Calculated properties

## Ra4CuAsS3 (P63/mmc)
r2SCAN meta-GGA results
total magnetic moment per atom: 0.0 μB/atom

## filled skutterudite CeRu₄P₁₂
r2SCAN meta-GGA results
remark: the magnetic order is undecided
total magnetic moment per atom: 0.0 μB/atom

## Li₂FeP₄O₁₂ (#5)
HSE06 hybrid DFT results
total magnetic moment per atom: 0.0 μB/atom

## Ba2Ge (P-62m)
r2SCAN meta-GGA results
total magnetic moment per atom: 0.0 μB/atom

## PtTi₄N₃ (#187)
r2SCAN meta-GGA results
total magnetic moment per atom: 0.0 μB/atom

## Co₅Si₂B (#140)
r2SCAN meta-GGA results
total magnetic moment per atom: 0.6 μB/atom

## rock-salt EuO
optB88-vdW results
total magnetic moment per atom: 3.5 μB/atom
experiment: saturation moment per atom 3.4 μB (NaCl type, 0 K)

## RbKNaF₄ (#36)
r2SCAN meta-GGA results
total magnetic moment per atom: 0.0 μB/atom

## Gd₄Al₄O₁₁ (#6)
r2SCAN meta-GGA results
total magnetic moment per atom: 0.0 μB/atom

## RbKNbF6 (P-31c)
r2SCAN meta-GGA results
total magnetic moment per atom: 0.1 μB/atom

## Cr₃Al (#225)
OFR2 results
remark: doubtful
total magnetic moment per atom: 0.7 μB/atom

## PuH₂I₃ (#2)
r²SCAN+rVV10 results
total magnetic moment per atom: 0.8 μB/atom

## CaScSn (#62)
r2SCAN meta-GGA results
total magnetic moment per atom: 0.3 μB/atom

## Ag₂PbCuF₈ (#2)
r2SCAN meta-GGA results
total magnetic moment per atom: 0.0 μB/atom

## TmSc₃O₆ (#62)
r2SCAN meta-GGA results
remark: 4f moments left out
total magnetic moment per atom: 0.0 μB/atom

## Mg₂Cd₅FeSn₄O₁₆ (#3)
r²SCAN+U results
total magnetic moment per atom: 0.0 μB/atom

## La₄Au₂O (#227)
r2SCAN meta-GGA results
total magnetic moment per atom: 0.0 μB/atom

## BeCdGe₂As₄ (#82)
r2SCAN meta-GGA results
total magnetic moment per atom: 0.0 μB/atom

## RbCeS₂ (#166), [112̄0]–[0001] shear strain: +6.75%
HSE06 hybrid DFT results
total magnetic moment per atom: 0.2 μB/atom

## SrCoGe2 (R-3m)
vdW-DF-cx results
total magnetic moment per atom: 0.1 μB/atom

## CuFeCr₄S₈ (#216)
r2SCAN meta-GGA results
total magnetic moment per atom: 0.5 μB/atom
experiment: Fe0.5Cu0.5Cr2S4 (alloy, F-43m): saturation moment per atom 0.4571 μB (4 K, SQUID magnetometry)

## PbBi2O4 (I4/mmm)
optB86b-vdW results
total magnetic moment per atom: 0.0 μB/atom

## ZnGe2Se (Pmn21)
HSE06 hybrid DFT results
total magnetic moment per atom: 0.0 μB/atom

## MnAg₃Se₄ (#121), (100)-oriented surface, thickness t = 14.6 Å
GGA-PBEsol results
total magnetic moment per atom: 0.3 μB/atom